First-principles data

compound & symmetry & system & method & remark & result & experiment \\
\hline
MgOsO4 & Cmmm & - & DFT-HSE06 & - & theoretical least direct gap 1.72 eV; theoretical band gap with spin-orbit coupling 1.82 eV; theoretical least direct gap with spin-orbit coupling 1.82 eV & - \\
ordered Rb0.5K0.5CaSb & P4mm & - & r2SCAN+rVV10 & - & rms displacement along one axis at 298 K (Rb) 0.181 Å; rms displacement along one axis at 298 K (K) 0.212 Å; rms displacement along one axis at 298 K (Ca) 0.126 Å; rms displacement along one axis at 298 K (Sb) 0.126 Å & - \\
thorium oxysulfide & P4/nmm & geometry: r2SCAN & r2SCAN with independent particles and HSE06's gap, where absorption reaches 1 per μm & - & theoretical optical gap 3.39 eV & band gap 2.22 eV (single crystal, single-crystal optical absorption) \\
double perovskite Sr2CaTeO6 & - & - & r2SCAN+rVV10 & - & depth of the self-trapped electron's level 2.36 eV; electron self-trapping energy 0.85 eV; self-trapping energy of an electron on a metal or metalloid 0.85 eV & - \\
ZrScRu2Co4C2 & I4/mmm & - & DFT-PBEsol & - & theoretical band gap 0.00 eV & - \\
hafnium silicate & I41/amd & - & DFT-r2SCAN & - & mean linear thermal expansion at 300 K 2.8 ppm/K; mean linear thermal expansion from 300 to 1000 K 3.9 ppm/K; fully quasi harmonic thermal expansion at 300 K 2.9 ppm/K; mean Gruneisen parameter at 300 K 0.76; thermal pressure at 300 K 1.9 MPa/K; zero point swelling 0.55 % of volume & linear thermal expansion coefficient 3.6 10⁻⁶/K (298 to 1573 K, XRD) \\
SrLaAg2Ga2 & P-3m1 & - & HSE12 & doubtful: it relaxed to a cell whose proportions differ from the given one's by over 8% & density of states within about 0.2 eV of the Fermi level 0.591 states/eV per atom & - \\
ScGaO3 & R-3 & T = 300 K & DFT-r2SCAN & - & lattice thermal conductivity within one 100 nm grain (a) 6.9 W/(m K); lattice thermal conductivity within one 100 nm grain (b) 6.9 W/(m K); lattice thermal conductivity within one 100 nm grain (c) 6.4 W/(m K) & - \\
Ta2Ni3Pt4 & C2/m & - & DFT-r2SCAN & - & theoretical band gap 0.00 eV & - \\
henmilite (Ca2Cu[B(OH)4]2(OH)4) & P-1 & - & DFT-r2SCAN & - & energy above hull 7 meV/atom; cohesive energy 4.50 eV/atom; density 2.52 g/cm³ & density 2.52 g/cm³ (henmilite, calculated from X-ray cell) \\
La6In2NF & Fm-3m & - & r2SCAN+rVV10 & - & plasma frequency 3.04 eV; rms Fermi velocity 4.21 ×10⁵ m/s; resistivity times mean free path 23.5 ×10⁻¹⁶ Ω m² & - \\
Sc3Mo2Si3 & P63/mcm & - & DFT-r2SCAN & - & quadrupole coupling size (Mo) 3.97 MHz; highest NQR line (Mo) 1.19 MHz; field gradient Vzz (Si) 3.37 ×10²¹ V/m²; field gradient's asymmetry (Si) 0.03 & - \\
NaLi2MoF6 & R-3 & -1.5% axial strain in the [0001] direction & DFT-r2SCAN & - & lowest optical phonon at the zone centre (negative if imaginary) 117.1 cm⁻¹ & - \\
Cr2GeTe6 & P-31m & - & r2SCAN+rVV10 & - & mean Bader charge (Cr) 0.94 e; mean Bader charge (Ge) 0.33 e; mean Bader charge (Te) -0.37 e & - \\
VMoPd10 & C2/m & - & PET-OMat-S (machine-learned potential) & - & volume 15.1 Å³/atom & - \\
SrYSe2 & R-3m & - & r2SCAN+rVV10 & - & unscreened plasma energy of free electrons 4.31 eV; least unscreened plasma energy over polarisations 3.67 eV; lowest plasmon 1.97 eV; width of clear window above plasmon 1.57 eV; plasmonic quality −ε1/ε2 at 633 nm 0.06; sunlight absorbed by an opaque piece 54 % & - \\
Ce2PaO6 & Immm & - & DFT-r2SCAN & - & width of hyperbolic range 0.14 eV; mean interband ε2 from 800 to 2500 nm 0.67 & - \\
ordered Mg0.4Zn0.6Te & I4/mmm & - & DFT-PBEsol & - & theoretical band gap 0.00 eV & - \\
Sc4GeSe2S & P2/m & - & DFT-r2SCAN & - & elastic constant (C11) 161 GPa; elastic constant (C12) 45.2 GPa; elastic constant (C13) 55.4 GPa; elastic constant (C22) 161 GPa; elastic constant (C23) 57.5 GPa; elastic constant (C33) 149 GPa & - \\
Sr4RuO6 & R-3c & - & DFT-r2SCAN & - & electron density of states mass 13 m_e; effective density of conduction states at 300 K 1.2e+21 per cm³; distance to the next conduction band of its spin 0.00 eV; hole mass 2.6 m_e; hole density of states mass 2.4 m_e; effective density of valence states at 300 K 9.5e+19 per cm³ & - \\
NaPbTi2O6 & C2/c & - & DFT-r2SCAN & - & colour CIELAB (L*) 47; colour CIELAB (a*) -4; colour CIELAB (b*) -4; colour CIELAB (C*) 6 & - \\
Mo4RuAlN2 & P-6m2 & - & HISS & - & density of states within about 0.2 eV of the Fermi level 0.489 states/eV per atom & - \\
CeGdS3 & Pnma & - & r2SCAN shifted to the HSE06 gap & - & refractive index at 589 nm (along a) 2.70; refractive index at 589 nm (along b) 2.56; refractive index at 589 nm (along c) 2.68 & - \\
Al6PAs5 & C222 & neutral phosphorus on the aluminum site (next to 3 As and 1 P), 48-site supercell & DFT-HSE06 & - & theoretical widest gap near the Fermi level 1.165 eV; theoretical gap between filled and empty levels 0.669 eV & - \\
bismuth nickelate & P21/m & - & r2SCAN+U & - & nearest neighbours (Ni–O) 2.04 Å; nearest neighbours (Bi–O) 2.09 Å & - \\
CaAgZn2 & R-3m & - & DFT-HSE06 & doubtful: it includes the strain energy of another functional's geometry & formation energy -0.16 eV/atom & - \\
Hf2TaSe4Te2 & C2/m & - & rVV10 & - & lowest optical phonon at the zone centre (negative if imaginary) 52.08 cm⁻¹ & - \\
BiIrO4 & C2/c & - & DFT-r2SCAN & - & net magnetic moment 0.00 μB/atom & - \\
Ru2Si3 & Pbcn & interstitial N & r2SCAN, against HSE06's band edges & - & defect's donor level, below the conduction-band bottom 0.54 eV; defect's acceptor level, above the valence-band top 0.55 eV & - \\
Ga(SO4)F & C2/c & holes & r2SCAN with spin–orbit coupling & - & Seebeck coefficient at 300 K (doping 1e+18 per cm³) 625 μV/K; Seebeck coefficient at 300 K (doping 1e+19 per cm³) 428 μV/K; Seebeck coefficient at 300 K (doping 1e+20 per cm³) 237 μV/K; Seebeck coefficient at 300 K (doping 1e+21 per cm³) 96 μV/K & - \\
KClF6 & R-3m & biaxially strained by -0.8% in the (11-20) plane & BLYP+D3 & - & theoretical band gap 2.48 eV & - \\
MgCd2S2Se & Imm2 & - & DFT-r2SCAN & - & lowest optical phonon at the zone centre (negative if imaginary) 50.25 cm⁻¹ & - \\